Simulation summary

DFT-PBEsol gives LaPtAs [Cmcm] a mean atomic volume of 21.9 Å³ per atom. DFT-r2SCAN gives monoclinic MgSc5N6 [#12] a mean atomic volume of 11.3 Å³ per atom. DFT-r2SCAN predicts that orthorhombic Sc3Ru [#71] has a mean atomic volume of 20.4 Å³ per atom. DFT-r2SCAN gives orthorhombic Fe3Sn [#59] a mean atomic volume of 14.2 Å³ per atom. As measured, Fe3Sn (P63/mmc) has a volume of 13.98 Å³/atom (diffraction). DFT-r2SCAN gives rhombohedral InC3O6H3 [#160] a mean atomic volume of 8.9 Å³ per atom. DFT-PBEsol gives orthorhombic Ba3SrRh2H10 [#25] a mean atomic volume of 15.1 Å³ per atom. DFT-r2SCAN gives tetragonal Mg4ZnIn5 [#123] a mean atomic volume of 22.2 Å³ per atom. PET-OMat-S (machine-learned potential) predicts that In3AlSb3As [Pmm2] has a mean atomic volume of 32.9 Å³ per atom. DFT-r2SCAN gives triclinic Pd8PtAu3 [#2] a mean atomic volume of 15.6 Å³ per atom. DFT-PBEsol predicts that orthorhombic TiRh5 [#65] (+2% uniaxial deformation along [001]) has a mean atomic volume of 13.8 Å³ per atom. SevenNet-l3i5 (machine-learned potential) gives tetragonal Ta2W2Mo [#107] (+1% uniaxial deformation along [100]) a mean atomic volume of 16.8 Å³ per atom. PET-OMAD-S+D3(BJ) (machine-learned potential) predicts that orthorhombic SrYAuSTe2 [#63] has a mean atomic volume of 25.0 Å³ per atom. SevenNet-0 (machine-learned potential) gives Cs2LiLuI6 [I4/mmm] a mean atomic volume of 42.9 Å³ per atom. DFT-r2SCAN predicts that tetragonal ZrTiPd [#107] has a mean atomic volume of 18.0 Å³ per atom. r2SCAN+rVV10 gives monoclinic CuIn2Si2N5 [#4] a mean atomic volume of 11.6 Å³ per atom. r2SCAN+U predicts that orthorhombic Ra2YCu2CoO7 [#47] has a mean atomic volume of 14.0 Å³ per atom. SevenNet-l3i5 (machine-learned potential) gives hexagonal SrPd2Al [#194] a mean atomic volume of 22.2 Å³ per atom. DFT-r2SCAN gives RbEu(NH2)3 [C2/c] a mean atomic volume of 12.8 Å³ per atom. DFT-r2SCAN predicts that Ta4NbGe3 [I4/mcm] has a mean atomic volume of 16.5 Å³ per atom. LAK gives trigonal AcAgTeO6 [#149] a mean atomic volume of 15.4 Å³ per atom. DFT-HSE06 gives orthorhombic La4CuTi2O11 [#38] a mean atomic volume of 14.7 Å³ per atom. DFT-r2SCAN predicts that rhombohedral Ni3RhSe6 [#146] has a mean atomic volume of 17.9 Å³ per atom. r2SCAN+rVV10 predicts that trigonal phosphorus triiodide (PI3) [#162] has a mean atomic volume of 35.3 Å³ per atom. PET-MAD-S 1.6 (machine-learned potential) predicts that trigonal Al3P2As [#156] has a mean atomic volume of 21.3 Å³ per atom. DFT-r2SCAN predicts that Ti3MoAl2 [P4/mmm] (at 8 GPa) has a mean atomic volume of 15.2 Å³ per atom. r2SCAN+U predicts that trigonal Ba3NpPu2O9 [#164] has a mean atomic volume of 17.3 Å³ per atom. MEAM (force field) gives orthorhombic Mn3Co5 [#25] ((001)-plane biaxial strain: +3%) a mean atomic volume of 11.6 Å³ per atom. r2SCAN+rVV10 predicts that monoclinic K3ZrSe3 [#12] has a mean atomic volume of 33.5 Å³ per atom. DFT-r2SCAN gives monoclinic TaTi3CN [#8] a mean atomic volume of 13.0 Å³ per atom. DFT-r2SCAN predicts that monoclinic KLiCdO2 [#12] has a mean atomic volume of 14.6 Å³ per atom. DFT-PBEsol gives monoclinic CuPAsN [#5] a mean atomic volume of 14.3 Å³ per atom. DFT-r2SCAN predicts that monoclinic MgPd3Sn [#15] has a mean atomic volume of 16.3 Å³ per atom.